| compound | space group | system | functional | remark | result | experimental value |
|---|---|---|---|---|---|---|
| tetragonal scheelite LuNbO₄ | - | Lu vacancy (V_{Lu}), in the growth regime where the defect forms most readily | r2SCAN with HSE06 band edges | further charges may be stable | formation energy with Fermi level in mid gap 1.81 eV | - |
| RhPt | P4/mmm | - | WC | - | density of states within about 0.2 eV of the Fermi level 1.780 states/eV per atom; mean Fermi velocity 3.887 10⁵ m/s | - |
| Li2AgAl | F-43m | - | r2SCAN+SOC | - | volume 15 Å³ per atom | volume = 16.00 Å³/atom (diffraction) |
| C₈H₆Cl₂O₄ | Pnma, orthorhombic | N dopant on an O site (N_{O}), Wyckoff 8d, x = 0.1, y = 0.1, z = 0.12, at equilibrium with the competing phases the host would decompose into | r2SCAN+rVV10 with HSE06 band edges | - | formation energy with Fermi level in mid gap 1.41 eV | - |
| Cs2Sc7CCl18 | R-3 | - | r2SCAN+rVV10 | - | field gradient Vzz (Cs) -0.75 ×10²¹ V/m²; field gradient's asymmetry (Cs) 0.00; quadrupole coupling size (Cs) 0.062 MHz; highest NQR line (Cs) 0.013 MHz; field gradient Vzz (C) -0.02 ×10²¹ V/m² | - |
| Ca₃RuFe₂O₉ (calcium ruthenium iron oxide) | P4/mmm, tetragonal | - | PBEsol | - | density 4.875 g/cm³; mean distance to the nearest neighbour 2.016 Å; lattice constant a 3.749 Å; lattice constant c 11.56 Å; mean distance from the Ca site to its 12 nearest neighbours 2.682 Å | - |
| B2 TmTl | - | - | r2SCAN | - | states at Fermi level with spin-orbit coupling 0.73 per eV per atom | - |
| intermetallic MnCu₄In(10-10) surface | P6₃mc, hexagonal | film thickness 12.7 Å | PBEsol | - | work function 4.5 eV | - |
| intermetallic MgCu₄Zn₃ | P4/mmm, tetragonal | - | r2SCAN | - | quadrupole coupling size (Cu) 3.14 MHz; highest NQR line (Cu) 1.73 MHz | - |
| LaZn2In2 | I4/mmm | - | r2SCAN | - | formation energy -0.5 eV per atom | - |
| intermetallic FeCo₂Al₈ | Immm, orthorhombic | - | r2SCAN | - | states at the Fermi level per eV per atom of its element (Fe 3d) 0.43; states at the Fermi level per eV per atom of its element (Co 3d) 0.27; states at the Fermi level per eV per atom of its element (Al 3p) 0.10 | - |
| Ca₂Al₃Si₃O₁₃ | P2₁/m, monoclinic | - | r2SCAN | - | nearest neighbours (Si–O) 1.57 Å; nearest neighbours (Al–O) 1.82 Å; nearest neighbours (Ca–O) 2.21 Å | - |
| KIrS₂ (potassium iridium sulfide) | R3m, rhombohedral | +3% [0001] uniaxial strain, lateral dimensions fixed | r2SCAN | - | energy relative to the unstrained cell 5.530 meV/atom; uniaxial stress, positive in tension 2.849 GPa | - |
| intermetallic Sc₂FeGa₃ | P-1, triclinic | - | r2SCAN | - | states at the Fermi level per eV per atom of its element (Sc 3d) 0.62; states at the Fermi level per eV per atom of its element (Fe 3d) 1.01; states at the Fermi level per eV per atom of its element (Ga 4s) 0.016; states at the Fermi level per eV per atom of its element (Ga 4p) 0.23 | - |
| BaMnAlF7 | C2/c | - | r2SCAN+U | - | electron mass (at 11° from the normal to the ab plane) 0.55 m_e; electron mass (along b) 0.56 m_e; electron mass (at 11° from a) 0.58 m_e | - |
| TlDyP₂Se₆ | P2₁, monoclinic | - | r2SCAN+rVV10 | - | formation energy -0.8 eV per atom | - |
| NaLaVO₄ (sodium lanthanum vanadium oxide) | P4/nmm, tetragonal | -2.25% [001] uniaxial strain, lateral dimensions fixed | PBEsol | not the ground state; doubtful | lowest optical phonon at the zone centre (negative if imaginary) 70.74 cm⁻¹ | - |
| BaRu2C2 | Fddd | - | r2SCAN | - | states at the Fermi level 0.22 per eV per atom | - |
| Cu₂CdCl₄ (copper cadmium chloride) | P-42m, tetragonal | - | r2SCAN shifted to the HSE06 gap | - | refractive index at long wavelengths 1.88; electronic permittivity 3.54; refractive index at 589 nm 1.96; birefringence at long wavelengths 0.013; birefringence at 589 nm 0.010; onset of direct absorption at 1 per μm 2.50 eV | - |
| intermetallic Ca₂RhIrSn₄ | Amm2, orthorhombic | - | r2SCAN | - | absorption of a small sphere in water (400 to 700 nm) 17 μm²/μm³; absorption of a small sphere in water (700 to 1350 nm) 7.6 μm²/μm³ | - |
| Sc₂TiSi (scandium titanium silicide) | Pbcm, orthorhombic | - | r2SCAN | - | energy above competing phases 27 meV/atom; cohesive energy 4.88 eV/atom; states at Fermi level 0.57 per eV per atom | - |
| 1L-phosphorene contacted by Re(0001) | - | - | r2SCAN+rVV10 | the sheet didn't stay whole | unrelaxed work of separation 4.099 J/m²; spacing 2.058 Å; work function of the contact 5.112 eV; change of vacuum level on adding the sheet -0.689 eV | - |
| NiMn₂Se₄ (nickel manganese selenide) | Fd-3m, cubic | - | r2SCAN | - | colour CIELAB (L*) 67; colour CIELAB (a*) -2; colour CIELAB (b*) -1; colour CIELAB (C*) 3 | - |
| Nb2O2(Se2O5)(SeO3)2 | Pc | - | r2SCAN with HSE06 band edges | - | p type limit above valence band 1.46 eV; n type limit below conduction band 0.91 eV | - |
| FeSnSi₂ (iron tin silicide) | Cmcm, orthorhombic | - | r2SCAN-L | - | density of states within about 0.2 eV of the Fermi level 0.414 states/eV per atom | - |
| Cs2NaGaF6 | Fm-3m | - | HSE06 | - | calculated smallest direct gap 8.412 eV | - |
| K₂Mg₂TeO₆ | C2/m, monoclinic | - | r2SCAN | - | quadrupole coupling size (Mg) 5.54 MHz; highest NQR line (Mg) 1.64 MHz; field gradient Vzz (Te) 3.25 ×10²¹ V/m²; field gradient's asymmetry (Te) 0.16 | - |
| Hf4ZnInN2 | P-6m2 | - | r2SCAN | - | elastic constant (C11) 297 GPa; elastic constant (C12) 77.5 GPa; elastic constant (C13) 104 GPa; elastic constant (C33) 246 GPa; elastic constant (C44) 106 GPa | - |
| a-AlSiOxNy (Al:Si = 88:12, O:N = 50:50) | - | - | r2SCAN+rVV10 | a learned potential made the glass | harmonic heat capacity (100 K) 0.196 J/(g K); harmonic heat capacity (150 K) 0.366 J/(g K); harmonic heat capacity (200 K) 0.522 J/(g K); harmonic heat capacity (250 K) 0.654 J/(g K); harmonic heat capacity (300 K) 0.760 J/(g K); harmonic heat capacity (400 K) 0.909 J/(g K) | - |
| intermetallic CaAgZnIn | F-43m, cubic | - | r2SCAN | - | interband ε2 (3 eV) 9.6; interband ε2 (5 eV) 5.5 | - |
| Mg6SiO8 | Fm-3m | - | r2SCAN | - | calculated band gap 5.9 eV | - |
| Al₂CrF₉ (aluminum chromium fluoride) | P-3m1, trigonal | - | r2SCAN+U | - | distance to the next valence band of its spin 0.01 eV | - |